DFT results

- amorphous B63Al37 oxynitride with 24% N: r2SCAN+rVV10 (remark: a learned potential made the glass) vibrational entropy at 300 K 1.40 k_B per atom, ZPE 119 meV/atom
- CdP2 (I4122): PET-OMAD-S (machine-learned potential) frequency of the lowest Γ-point optical mode (negative values denote imaginary frequencies) 66.64 cm^-1, α_V/3 (300 K) 6.994 ppm/K, thermodynamic Grüneisen parameter γ_th at 300 K 0.615, heat capacity C_p at 300 K 66.51 J/(mol K), entropy at 298.15 K 92.37 J/(mol K); vs experiment: CdP2 (P43212): heat capacity 68.19 J/(mol K) (300 K)
- NaCl-type ScS: r2SCAN, harmonic ω_upper/ω_lower of the lowest phonon gap (r2SCAN, 1 if none) 1.53, zero-point energy (r2SCAN) 41.4 meV/atom, vib. entropy (298 K, r2SCAN) 53.4 J/(mol K)
- La4MgZn3 (Pmmm): DFT (r2SCAN) ΔE_hull 16 meV/atom, cohesive energy 3.00 eV/atom, DOS at the Fermi level 1.03 per eV per atom, γ_band 19.36 mJ/(mol K²), calculated density 5.85 g/cm3